Calculated properties

According to r2SCAN meta-GGA, Th2Zr3Si4 [P41212] has a V/N of 21 Å³/atom.
According to r2SCAN meta-GGA, Rb$_{2}$NaRhH$_{6}$ [P$\bar{3}$m1] has a theoretical minimum direct energy gap of 3.35 eV.
According to r2SCAN meta-GGA, SrY$_{2}$Al$_{9}$ [R$\bar{3}$m] has a hyperbolic bandwidth of 0.00 eV and an average interband ε₂ between 800 and 2500 nm of 62.
According to r2SCAN meta-GGA, K$_{2}$ThTeO$_{6}$ [Fm$\bar{3}$m] has a mean K on-site force constant of 44 N/m, a mean Th on-site force constant of 346 N/m, a mean Te on-site force constant of 710 N/m and a mean O on-site force constant of 186 N/m.
At the r²SCAN+rVV10 level, Fm-3m TbAs(100) on P42/nmc HfO2(001) (remark: this method failed a lab check: work of separation) shows a separation work of 0.82 J/m^2.
At the r2SCAN meta-GGA level, TaRuIrZn [F$\bar{4}$3m] shows a ΔE$_{f}$ of -0.6 eV per atom.
According to r²SCAN shifted to the HSE06 gap, Ac3Ta2O2N5 [I4/mmm] has a theoretical E$_{onset}$ − E$_{g}$ of 0.22 eV, an absorption threshold for vertical transitions at α = 10 μm⁻¹ of 2.58 eV, an α$_{direct}$ at λ = 589 nm of 7.9 per μm and an ideal solar cell efficiency for a 0.5 μm thick absorber with direct absorption only of 26.0 %.
At the r2SCAN meta-GGA level, ScNbO$_{4}$ [C2/m] shows an elastic constant C$_{11}$ of 258 GPa, an elastic constant C$_{12}$ of 128 GPa, an elastic constant C$_{13}$ of 101 GPa, an elastic constant C$_{22}$ of 324 GPa, an elastic constant C$_{23}$ of 81.5 GPa and an elastic constant C$_{33}$ of 299 GPa.
According to r2SCAN meta-GGA, CsBiO$_{2}$ [C2/c] has a theoretical density of 6.32 g/cm3, a signed distance to the hull of all other phases (positive above) of -16 meV atom⁻¹ and a crystal binding energy relative to isolated atoms of 3.62 eV per atom.
According to r2SCAN meta-GGA, Ca$_{2}$Zn$_{3}$Al$_{5}$ [P$\bar{4}$m2] has an unscreened Drude plasma energy of 4.83 eV, a minimum unscreened ħω_p over polarizations of 2.62 eV, a lowest volume plasmon energy E$_{p}$ of 13.24 eV, a plasmonic FOM (−Re ε/Im ε) at 633 nm of 0.09, a solar absorptivity of the opaque material of 37 % and a visible transmittance T$_{vis}$ at a film thickness of 10 nm of 16 %.
At the HSE06 + SOC level, positive charge carriers (holes) in Na$_{2}$PdP$_{2}$O$_{7}$ [C2/c] (remark: The holes are so heavy that they may hop rather than move in bands, which the calculation assumes) shows a Seebeck coefficient at 900 K and a carrier concentration of 1e+18 cm⁻³ of 813 μV/K, a Seebeck coefficient at 900 K and a carrier concentration of 1e+19 cm⁻³ of 615 μV/K, a Seebeck coefficient at 900 K and a carrier concentration of 1e+20 cm⁻³ of 416 μV/K and a Seebeck coefficient at 900 K and a carrier concentration of 1e+21 cm⁻³ of 215 μV/K.
As measured, LaMnO3 (Pnma) has a volume of 12.14 Å³/atom (diffraction). At the r²SCAN+U level, orthorhombic LaMnO$_{3}$ shows a V/N of 12 Å³/atom.
At the r2SCAN meta-GGA level, Cs$_{4}$Tl$_{2}$Ti$_{2}$O$_{7}$ [P2$_{1}$/c] shows a theoretical density of 5.03 g/cm3, a signed distance to the hull of all other phases (positive above) of 26 meV atom⁻¹ and a crystal binding energy relative to isolated atoms of 4.61 eV per atom.
At the r²SCAN+rVV10 level, the (010) surface of CsTmZnTe3 [Cmcm] (ending in half a plane of Cs over half a plane of Cs and 2 Te) shows a shift of the outer Cs atoms toward the vacuum, relative to the slab midplane of -0.31 angstrom.
According to DFT (PBEsol), Pd$_{3}$IrGeSi$_{3}$ [R3] has a frequency of the lowest Γ-point optical mode (negative values denote imaginary frequencies) of 79.34 1/cm.
At the r2SCAN meta-GGA level, Ti6NbNi5 [Cmmm] shows a density of states at the Fermi energy of 0.90 per eV per atom.
At the r2SCAN meta-GGA level, V$_{4}$CP$_{2}$ [P$\bar{6}$2m] shows a shear modulus of 131 GPa, a Young's modulus E of 329 GPa, a Poisson's ratio (μ) of 0.25, a theoretical density of 5.63 g/cm3, a bulk modulus of elasticity of 221 GPa and a universal anisotropy index A^U of 0.20.
According to B3LYP, hexagonal YAlO3 [P63/mmc] has a theoretical energy gap of 5.7 eV.
According to r²SCAN+rVV10, I41/amd Sn(100) on Pm-3m NbIr3(100) has a separation work of 3.79 J/m^2, a shortest distance across the interface of 2.66 angstrom and an interfacial contact potential of -0.945 eV.
Experimentally, Mo2N (I41/amd) has a volume of 11.76 Å³/atom (diffraction). According to r2SCAN meta-GGA, beta-Mo$_{2}$N has a V/N of 12 Å³/atom.
At the r2SCAN meta-GGA level, the Sm$_{3}$Ir$_{2}$Si$_{2}$(010) surface [Cmcm] (terminated by 2 Sm over Ir) shows a surface formation energy of 1.2 J/m^2.
According to r²SCAN+U, Sr$_{4}$CoFeO$_{8}$ [Cmmm] has an elastic constant C$_{44}$ of 63.6 GPa, an elastic constant C$_{55}$ of 76.9 GPa and an elastic constant C$_{66}$ of 63.7 GPa.
According to PBEsol+DMFT, Ta4FeZn [P4/mmm] has a max. long-lived d moment (PM state) of 0.329 μ_B, an instantaneous d-shell moment (maximum over sites) of 1.727 μ_B and a quasiparticle mass renormalization of 1.104.
According to r2SCAN meta-GGA, La$_{4}$PdGa$_{12}$ [Im$\bar{3}$m] has an electron occupation of the 4s subshell per gallium atom of 1.1, a gallium 4s band centre (filled states only, Fermi level at zero) of -5.88 eV, an electron occupation of the 4p subshell per gallium atom of 1.9 and a gallium 4p band centre (filled states only, Fermi level at zero) of -2.95 eV.
According to DFT (PBEsol), NdPt$_{2}$SiGe [I4mm] (under +2.4% shear between [001] and [100]) has a ⟨d$_{NN}$⟩ of 2.571 angstrom, a d$_{min}$(Si–first shell) of 2.421 angstrom and a d$_{max}$ from Si to its first coordination shell of 2.431 angstrom.
At the r2SCAN meta-GGA level, PtSn4 [Ccce] (at 300 K) shows a cubic anharmonic force as a percentage of the harmonic force at classical thermal displacements of 23, a percent of heat-carrying phonon scattering due to four-phonon processes of 7 and a Wigner coherence term as a percentage of total κ$_{L}$ of 5.
According to r2SCAN meta-GGA, the (10-14) surface of ScAl(BO3)2 [R-3] (ending in O over O and B) has a height of occupied surface states above the valence-band maximum (VBM) of 0.56 eV and a mean of the two principal surface stresses (tension positive) of 1.9 N/m.
According to DFT (PBEsol), ScMnPt$_{2}$ [P4/mmm] ((001)-plane biaxial strain: -3.6%) has a lattice parameter a of 3.915 angstrom, a lattice parameter c of 3.863 angstrom, a theoretical density of 13.74 g/cm3, a ⟨d$_{NN}$⟩ of 2.750 angstrom, a d$_{min}$(Mn–first shell) of 2.750 angstrom and a d$_{max}$ from Mn to its first coordination shell of 2.768 angstrom.
According to r2SCAN meta-GGA, Sr$_{2}$SnO$_{4}$ [Cmce] has a ΔE$_{f}$ of -2.6 eV per atom.
According to r2SCAN meta-GGA, BaFe4P12 [Im-3] has a barium electric field gradient (V$_{zz}$) of -1.68 ×10²¹ V/m², an EFG asymmetry parameter η at the Ba site of 0.67, a Ba quadrupolar coupling constant C$_{Q}$ (absolute value) of 9.56 MHz, a max. NQR freq. (Ba) of 5.13 MHz, an iron electric field gradient (V$_{zz}$) of 5.49 ×10²¹ V/m² and an EFG asymmetry parameter η at the Fe site of 0.65.
At the r2SCAN meta-GGA level, CaZn$_{2}$Al$_{2}$Se$_{6}$ [P1] shows an ε(0) of 9.
According to r2SCAN meta-GGA, Zr$_{4}$ZnGa$_{3}$ [Pmm2] has a ΔE$_{f}$ of -0.6 eV per atom.